Calculated properties

cubic F6 Na1 Re1 (No. 225) by PBEsol+SOC -> net spin moment 0.23 μ_B/atom
hexagonal Mn3 V1 Zr2 (No. 194), double counting: fixed, bands: r2scan, kelvin: 600 by r2SCAN+DMFT at 600 K with a fixed double counting, paramagnetic -> paramagnetic DMFT band gap 0.0 eV, maximum persistent local moment μ_loc (one Cartesian component, paramagnetic DMFT) 0.83 Bohr magnetons, maximum root-mean-square z component of the instantaneous local moment in DMFT 2.27 Bohr magnetons
triclinic Ga1 O1 P1 Se3 (No. 1) by DFT (r2SCAN) -> electron DOS mass m_de 2.2 mₑ, effective conduction band density of states (300 K) 8.4e+19 per cm³, energy distance from the lowest conduction band to the next 0.44 eV, hole eff. mass 1.4 mₑ, effective hole mass for density of states calculations 2.6 mₑ, effective valence band density of states (300 K) 1.1e+20 per cm³
orthorhombic As1 Ca1 O3 (No. 63) by hybrid DFT (HSE06) -> calculated E_g 0.00 eV
orthorhombic Bi1 Ir1 Mg2 O8 (No. 65) by DFT (r2SCAN) -> imaginary dielectric function ε_2 (interband only) at 0.5 eV 1.5, imaginary dielectric function ε_2 (interband only) at 0.75 eV 5.7, imaginary dielectric function ε_2 (interband only) at 1 eV 4.9, imaginary dielectric function ε_2 (interband only) at 1.25 eV 7.6, imaginary dielectric function ε_2 (interband only) at 1.5 eV 8.7, imaginary dielectric function ε_2 (interband only) at 2 eV 14
hexagonal Ag1 Al3 Ta2 (No. 194) by DFT (r2SCAN) -> ω_p 2.58 eV, Fermi-surface rms average of v_F 4.65 ×10⁵ m/s, figure of merit ρ_0λ 35.5 ×10⁻¹⁶ Ω m², smallest intraband plasma frequency 1.98 eV, maximum plasma frequency 3.50 eV, ρλ along the most favorable axis 20.6 ×10⁻¹⁶ Ω m²
monoclinic Cs1 Rb1 S2 Se1 Si1 (No. 12) by r2SCAN+rVV10 -> Cs 5p orbital occupancy per atom 6.0, occupied Cs 5p band centre relative to the VBM -7.70 eV, Rb 4p orbital occupancy per atom 6.0, occupied Rb 4p band centre relative to the VBM -10.26 eV, Si 3p orbital occupancy per atom 2.2, Se 4p orbital occupancy per atom 5.0
triclinic Na2C6O4Br2·4H2O (No. 2) by r2SCAN+rVV10 -> volume per atom 11.0 Å³ per atom [measured: volume = 11.65 Å³/atom (293 K, diffraction)]